Simulation summary

crystal	symmetry	case	experimental value	functional	remark	result
Y2C	R-3m	+3% biaxial strain in the (0001) plane	unstrained Y2C (R-3m): a = 3.625, c = 17.964 Å (diffraction)	PBEsol	-	cell parameter a 3.669 Å; cell length c 18.04 Å; crystallographic density Dx 4.497 g/cm^3; average nearest-neighbor distance 2.494 Å; shortest Y–neighbor distance in the first coordination shell 2.494 Å; longest Y–X distance (X = first-shell neighbor) 2.494 Å
K2US4	I4/mmm	-	-	HSE06	-	calculated smallest direct band-gap energy Eg,dir 1.31 eV
ceria (CeO2)	-	v_Ce^{0} center, 24-atom host supercell, Ce-rich regime	-	PBEsol	-	formation energy E_f 17.13 eV
LiTi2Pt3As3	Imm2	-	-	r2SCAN	-	total magnetic moment per atom 0.00 Bohr magnetons per atom
Li2CN2	I4/mmm	under 6 GPa	-	PW91	-	me* 0.70 m_e
Mn2Pd	I4/mmm	-	-	PBE	-	crystallographic density Dx 8.41 g/cm^3; energy above the convex hull of competing phases 129 meV atom⁻¹; cohesive energy (E_coh) 3.91 eV atom⁻¹; electronic DOS g(EF) 0.93 per eV per atom
CaMgZnAs2	P3m1	-	-	r2SCAN	-	cell volume per atom 22.0 A^3/atom
BaNiF5	P42/mmc	-	-	r²SCAN+U	-	crystallographic density Dx 3.90 g/cm^3
beta-Ga2Se3	Cc	-	Ga2Se3 (phase not stated): formation enthalpy = -405.85 kJ/mol (298 K)	r²SCAN+rVV10	-	E_f -0.69 eV atom⁻¹
niobium-doped WS2 with a dopant concentration of 10^20.5 cm⁻³, annealed at 775 °C after growth at 1100 °C, an anion share of 0.8 and a hydrogen partial pressure of 10^−3 bar	-	-	-	r²SCAN	hydrogen from H2 or its compound with the anion, whichever gives it the lower chemical potential	log10 hole carrier concentration (cm-3) 20.50; log10 of the solubility limit in cm⁻³ 20.87; dopant chemical potential relative to saturation -0.277 eV
Cs2MoO4	Cm	-	Cs2MoO4 (Pnma): formation enthalpy = -1514.6 kJ/mol	r2SCAN	-	E_f -2.23 eV atom⁻¹
WSiGe	P3212	+1.5% uniaxial strain along [0001], other dimensions held	-	PBE0	-	calculated Eg 1.03 eV
L11 NiCu	-	(10-10)-oriented surface, d_slab = 4.3 Å	-	PET-OMat-S (machine-learned potential)	-	γ_surf 2.05 J/m2
ZrSn2O6	P42/mnm	-	-	r²SCAN+rVV10	-	E_f -2.52 eV atom⁻¹
Nb2C	P-3m1	at 6 GPa	-	LDA	-	N(E) within ~0.2 eV of EF 0.514 states/eV per atom; Fermi-surface average of vF 3.172 10⁵ m/s
NaCdP	P63mc	-	-	r²SCAN+rVV10	-	E_f -0.41 eV atom⁻¹
BaPb2Bi2	R-3m	-	-	r²SCAN+rVV10	-	cell volume per atom 37.9 A^3/atom
CeMg8Zn	C2/m	-	-	r2SCAN	-	largest local moment 0.74 μB; saturation magnetization 0.05 T; magnitude of the spin polarization at the Fermi level 21 %; energy advantage of parallel spin alignment over the best alternative arrangement 9 meV per magnetic atom
EuClF	P4/nmm	-	-	r²SCAN+U, with Eu²⁺ and U = 5 eV	-	r2SCAN+U energy of the lowest unoccupied 4f state 13.4 eV; position of the highest occupied 4f level (r2SCAN+U) 2.7 eV
NiO(OH)	Pmn21	-	-	r²SCAN+U+rVV10	-	largest local moment 1.16 μB; saturation magnetization 0.40 T; magnitude of the spin polarization at the Fermi level 100 %; energy advantage of parallel spin alignment over the best alternative arrangement 101.4 meV per magnetic atom
Li2SeBr6	P-31m	-	-	r²SCAN+rVV10	-	total magnetic moment per atom 0.00 Bohr magnetons per atom
B1 KI	-	under 4.5 GPa	KI (Fm-3m) at ambient pressure: electron mass = 0.4 m_e (band mass, cyclotron resonance)	LDA	-	me* 0.43 m_e
NaCl-type CaSe	-	-	-	r2SCAN	-	orientationally averaged effective hole mass (harmonic average) 0.436 m_e
EuIr4Si2	Cmmm	-	-	r2SCAN	-	cell volume per atom 16.1 A^3/atom
KVCl3	Pnma	-	-	r²SCAN+rVV10	-	largest local moment 2.37 μB; saturation magnetization 0.00 T; energy advantage of parallel spin alignment over the best alternative arrangement -141 meV per magnetic atom
BaRhSi	P4/nmm	-	-	r2SCAN	-	total magnetic moment per atom 0.11 Bohr magnetons per atom
ScTa2NSe5	P-1	-	-	r²SCAN+rVV10	-	total magnetic moment per atom 0.00 Bohr magnetons per atom
Cs2NaMn3Sn3	P6/mmm	-	-	r2SCAN	-	largest local moment 4.39 μB; saturation magnetization 0.00 T; magnitude of the spin polarization at the Fermi level 0.0 %; energy advantage of parallel spin alignment over the best alternative arrangement -23 meV per magnetic atom
SnOBr2	Immm	-	-	r²SCAN+rVV10, averaged at 300 K	-	average hole effective mass 2.047 m_e
Rb3Sn2F7	Fmm2	-	-	r2SCAN	without LO-TO splitting	top zone-centre optical mode 402 cm-1
ZrMo	Pm-3m	-	-	PBEsol	-	cell volume per atom 18.0 A^3/atom
SrCa2PN	Cc	-	-	r2SCAN	without LO-TO splitting	top zone-centre optical mode 450 cm-1